DFT results

When SrMnOSe in P2_1/m, monoclinic is calculated with DFT (r2SCAN), the rms displacement at 298 K (O, a) is 0.116 Å, the rms displacement at 298 K (O, b) is 0.111 Å, the rms displacement at 298 K (O, c) is 0.113 Å, the rms displacement at 298 K (Se, a) is 0.115 Å, the rms displacement at 298 K (Se, b) is 0.106 Å and the rms displacement at 298 K (Se, c) is 0.111 Å.
When vanadium monophosphide in I4_1md, tetragonal (cell parameters taken from WP) is calculated with DFT (r2SCAN), the mean distance to the nearest neighbour is 2.457 Å and the mean distance from the V site to its 6 nearest neighbours is 2.460 Å.
As measured, CoSi2 (Fm-3m) has a volume of 12.87 Å³/atom (diffraction). When CoSi2 in I4/mcm is calculated with optB88-vdW, the volume is 12.3 Å³/atom.
We ran PBEsol+U on Hg2Cd3S2Te3 in Imm2 and found that its volume is 30.4 Å³/atom.
We ran DFT (r2SCAN) on Li2Tl in Cmcm, orthorhombic and found that its elastic constant (C44) is 38.1 GPa, its elastic constant (C55) is 5.7 GPa and its elastic constant (C66) is 32.4 GPa.
When NaSrSmCl6 in P-31c is calculated with r2SCAN+rVV10, the formation energy is -2.62 eV/atom.
We ran r2SCAN+rVV10 shifted to the HSE06 gap on C7H4ClFO in P2_1/c, monoclinic and found that its refractive index at long wavelengths is 1.80, its electronic permittivity is 3.25, its refractive index at 589 nm is 1.86, its birefringence at long wavelengths is 0.468, its birefringence at 589 nm is 0.540 and its Abbe number is 18.
When Cs2P3 in Fmmm is calculated with HSE06 + SOC, the undoped Seebeck coefficient with scattering by density of states (900 K) is 187 μV/K.
When free carriers (electrons) in barium nitridoborate in P2_12_12_1, orthorhombic is calculated with HSE06 + SOC, the Seebeck coefficient at 600 K (doping 1e+18 per cm³) is -619 μV/K, the Seebeck coefficient at 600 K (doping 1e+19 per cm³) is -420 μV/K, the Seebeck coefficient at 600 K (doping 1e+20 per cm³) is -224 μV/K and the Seebeck coefficient at 600 K (doping 1e+21 per cm³) is -55 μV/K.
We ran r2SCAN+rVV10 on La2CuSe4 in P21/m and found that its plasma frequency is 3.09 eV, its rms Fermi velocity is 10.9 ×10⁵ m/s, its resistivity times mean free path is 55.7 ×10⁻¹⁶ Ω m², its lowest plasma frequency is 0.08 eV, its highest plasma frequency is 5.35 eV and its resistivity times mean free path along best axis is 18.6 ×10⁻¹⁶ Ω m².
We ran rMS-RPBEl on Sc2AgGa in Fm-3m, cubic and found that its volume is 19.8 Å³/atom.
When holes in PtAlTaO6 in P42nm is calculated with HSE06 + SOC, the highest power factor over relaxation time (300 K) is 16 ×10¹⁰ W/(m K² s), the highest power factor over relaxation time (600 K) is 25 ×10¹⁰ W/(m K² s) and the highest power factor over relaxation time (900 K) is 26 ×10¹⁰ W/(m K² s).
When Fe2HfSnO6 in P1, triclinic is calculated with r2SCAN+U, the electron mass (at 24° from [1−11]) is 0.38 m_e, the electron mass (at 11° from b) is 0.39 m_e and the electron mass (at 18° from the normal to the ab plane) is 0.45 m_e.
When Ta3Nb4Ni6 in R-3m is calculated with DFT (r2SCAN) (remark: metallic, and in good metals electrons carry most of the heat), the bulk over shear modulus is 2.22, the longitudinal sound speed is 5.58 km/s, the transverse sound speed is 2.96 km/s, the mean sound speed is 3.31 km/s, the Debye temperature is 406 K and the minimum lattice thermal conductivity is 1.1 W/(m K).
When the Si1−xGex (x = 0.09375)–Si1−xGex (x = 0.875) heterointerface grown on Si0.75Ge0.25(001) is calculated with HSE06 + SOC, the electron barrier from the first layer into the second is 0.415 eV, the hole barrier from the first layer into the second is -0.746 eV, the calculated first layer's gap is 0.986 eV and the calculated second layer's gap is 0.654 eV.
We ran DFT (r2SCAN) on SrFe4As12 in Im-3 and found that its density is 6.92 g/cm³.
When a La-for-Ca substitution in calcium pyroantimonate in Imma, orthorhombic (Wyckoff 4c, x = 0.25, y = 0.25, z = 0.25) is calculated with r2SCAN with HSE06 band edges, the transition level above valence band (+1/0) is 3.76 eV and the transition level below conduction band (+1/0) is 0.02 eV.
When Mg3InGaO6 in R3m, rhombohedral is calculated with DFT (r2SCAN) (remark: signs depend on the cell's orientation), the Pockels coefficient (r33) is 1.48 pm/V, the Pockels coefficient (r22) is 0.17 pm/V, the Pockels coefficient (r51) is -0.13 pm/V and the Pockels coefficient (r13) is 0.10 pm/V.
When hole carriers in YScO2S in P4mm, tetragonal is calculated with r2SCAN + SOC, the Seebeck coefficient at 300 K (doping 1e+18 per cm³) is 648 μV/K, the Seebeck coefficient at 300 K (doping 1e+19 per cm³) is 452 μV/K, the Seebeck coefficient at 300 K (doping 1e+20 per cm³) is 272 μV/K and the Seebeck coefficient at 300 K (doping 1e+21 per cm³) is 128 μV/K.
We ran WC on scheelite-type BaWO4 in I41/a (at 3 GPa) and found that its volume is 15.9 Å³/atom.
When the AlTi/SiO2 interface is calculated with r2SCAN with HSE06 band edges (remark: a learned potential made the glass; doubtful), the hole barrier is 5.15 eV.
When Ba2MgCd3Ge4 in C222 is calculated with PET-OMat-S (machine-learned potential), the volume is 25.8 Å³/atom.
We ran r2SCAN+U on Ac3AgCo2O9 in Cc and found that its sizes of spin moments (with spin-orbit coupling, Ag) is 0.56 μB.
We ran r2SCAN+rVV10 on Fm-3m Cu(100) on Cmcm YGe3(010) and found that its work of separation is 2.60 J/m², its shortest distance across is 2.39 Å and its contact potential is -0.299 eV.
When Pt2Al in Pnma (at 300 K) is calculated with DFT (r2SCAN), the median free path (heat carriers) is 13 nm, the median speed (heat carriers) is 1.8 km/s and the median lifetime (heat carriers) is 6.8 ps.
We ran DFT (r2SCAN) on CuSnIrS4 in Imma, orthorhombic (T = 600 K) and found that its lattice thermal conductivity is 3.3 W/(m K), its isotopically pure lattice thermal conductivity is 3.3 W/(m K), its lattice thermal conductivity in 100 nm grains is 2.2 W/(m K), its lattice thermal diffusivity is 1.5 mm²/s, its isochoric heat capacity is 2.14 MJ/(m³ K) and its heat capacity weighted anharmonic linewidth percent of frequency is 3.4.
When Mg8In2Sn in C2/m, monoclinic is calculated with DFT (r2SCAN), the electrons per atom (filled shells, Sn 5p) is 4.1 and the band centre from the Fermi level (filled shells, Sn 5p) is -2.89 eV.
We ran DFT (r2SCAN) on ScZrCoRu in P4mm, tetragonal and found that its nearest neighbours (Zr–Co) is 2.76 Å, its nearest neighbours (Zr–Ru) is 2.77 Å and its nearest neighbours (Sc–Co) is 2.79 Å.
When Bi17W3O33 in P1 is calculated with r2SCAN+U, the calculated least direct gap is 1.41 eV and the calculated band gap with spin-orbit coupling is 1.15 eV.
When holes in K3NO4 in Pnma is calculated with HSE06 + SOC (remark: The holes are so heavy that they may hop rather than move in bands, which the calculation assumes), the Seebeck coefficient at 300 K (doping 1e+18 per cm³) is 828 μV/K, the Seebeck coefficient at 300 K (doping 1e+19 per cm³) is 629 μV/K, the Seebeck coefficient at 300 K (doping 1e+20 per cm³) is 431 μV/K and the Seebeck coefficient at 300 K (doping 1e+21 per cm³) is 230 μV/K.
We ran r2SCAN+U+rVV10 shifted to the HSE06 gap on ZrVCl6 in P-31c, trigonal and found that its refractive index at 589 nm (across c) is 2.09 and its refractive index at 589 nm (along c) is 1.95.
We ran DFT (LDA) on an isolated sheet of ZrTeS4 in C2/m, monoclinic (2L) and found that its surface ionization energy is 6.15 eV.